Formula, Symmetry, System, Functional, Remark, Result, measured
rhombohedral ordered Cd0.2Zn0.8Se, R3m, -, r²SCAN, -, effective e_33 along the optimum direction 0.05 C/m²; highest longitudinal piezoelectric charge constant d 0.8 pC/N; largest shear piezoelectric strain coefficient 1.7 pC/N; absolute value of the hydrostatic piezoelectric modulus d_h 0.1 pC/N; maximum longitudinal piezoelectric voltage coefficient g_33* 8.9 mV m/N; maximum thickness-mode electromechanical coupling coefficient k_t² 0.0 %, -
monoclinic CoMgLa4, C2/c, -, r²SCAN, -, ΔH_f -0.02 eV/atom, -
monoclinic NbLaCa2O6, Pc, chromium at the niobium position (CrNb), HSE, -, (+1/0) thermodynamic transition level above the valence band edge 0.80 eV; (+1/0) thermodynamic transition level below the conduction band edge 4.30 eV; (0/-1) thermodynamic transition level above the valence band edge 1.48 eV; (0/-1) thermodynamic transition level below the conduction band edge 3.62 eV; (-1/-2) thermodynamic transition level above the valence band edge 2.54 eV; (-1/-2) thermodynamic transition level below the conduction band edge 2.56 eV, -
rhombohedral ThSrAsP, R3m, (11-20) slab, r2SCAN+rVV10, -, surface formation energy 1.36 J/m², -
melt-quenched amorphous WO3/In2O3-doped ZnO (15.5 mol% WO3 and 3.6 mol% In2O3), -, -, r2SCAN+rVV10, a learned potential made the glass, specific heat capacity in the harmonic approximation at 100 K 0.205 kJ/(kg K); specific heat capacity in the harmonic approximation at 150 K 0.287 kJ/(kg K); specific heat capacity in the harmonic approximation at 200 K 0.348 kJ/(kg K); specific heat capacity in the harmonic approximation at 250 K 0.392 kJ/(kg K); specific heat capacity in the harmonic approximation at 300 K 0.424 kJ/(kg K); specific heat capacity in the harmonic approximation at 400 K 0.465 kJ/(kg K), -
rhombohedral Fe9ZrHf2, R-3m, -, r²SCAN, -, net spin moment 1.50 μB/atom, -
orthorhombic Ba3BP3O12, Ibca, -, HSE, -, computed minimum direct band gap 6.89 eV, -
BaLa2CoO5, Immm, -, r2SCAN+U, -, mean atomic volume 15.6 Å³ per atom, -
orthorhombic MgTe, Cmcm, -, HSE, -, computed minimum direct band gap 3.30 eV; computed band gap with SOC 3.06 eV; computed lowest direct bandgap including spin-orbit interaction 3.12 eV, MgTe (F-43m): band gap = 3.6 eV
tetragonal AlGaCdS4, I-4, -, "full matrix elements in PBEsol, on HSE06's bands", -, electron mobility μ_e (full matrix elements) 220 cm²/Vs, -
TaRhAl2, P4/mmm, -, r²SCAN, -, color coordinate L* 80; CIE a* -1; b* 4; CIELAB chroma C* 4, -
BaBi2O6, P-31m, -, PBE0, -, ΔH_f -1.34 eV/atom, -
Ba3CaAu, Pm-3m, -, r²SCAN, -, DOS(E_F) (with SOC) 0.74 per eV per atom, -
NiB (010) on LaZn5 (10-10), -, -, r2SCAN+rVV10, -, interface separation energy 2.90 J/m²; shortest interatomic distance across the interface 2.04 Å; CPD 1.10 eV, -
orthorhombic BiO4I, Pca21, -, r2SCAN+D4, -, ΔH_f -0.84 eV/atom, -
CdCl2-type CoCl2, R-3m, at 600 K, r2SCAN+U+rVV10, -, "median group speed of heat-carrying modes in the direction of best heat conduction 2.4 km s⁻¹; median phonon lifetime (heat-carrying modes, κ_max direction) 2.3 ps", -
cubic RuYCsH6, F-43m, -, HSE, -, mean atomic volume 12.7 Å³ per atom, -
Ca2Pt3AlSi4, P-4m2, -, r²SCAN, -, color coordinate L* 75; CIE a* 4; b* 16; CIELAB chroma C* 16, -
MnSnF6, R-3, -, r2SCAN+U shifted to the HSE06 gap, -, refractive index extrapolated to infinite wavelength 1.47; high-frequency dielectric constant 2.15; index of refraction at 589 nm 1.48; optical birefringence (λ → ∞) 0.007; refractive-index anisotropy at 589 nm 0.008; Abbe number 52, -
hexagonal CdPt3, P-6m2, -, LDA, -, mean atomic volume 15.4 Å³ per atom, -
α′-V2NaO5, -, -, B3LYP, -, computed minimum direct band gap 1.91 eV, "optical gap = 0.9 eV (single crystal, 300 K, ellipsometry)"
tetragonal Ga6Ho, P4/nbm, (110) slab, r²SCAN, -, surface formation energy 0.92 J/m², -
AgGaSiS4, I-4, -, r²SCAN, -, rms vibrational amplitude of silver along a single axis at T = 298 K 0.151 Å; rms vibrational amplitude of gallium along a single axis at T = 298 K 0.102 Å; rms vibrational amplitude of silicon along a single axis at T = 298 K 0.098 Å; rms vibrational amplitude of sulfur along a single axis at T = 298 K 0.112 Å, -
monoclinic Sn2Zn2Se3Te, Cm, -, MACE-MPA-0 (machine-learned potential), -, K_0 15 GPa, -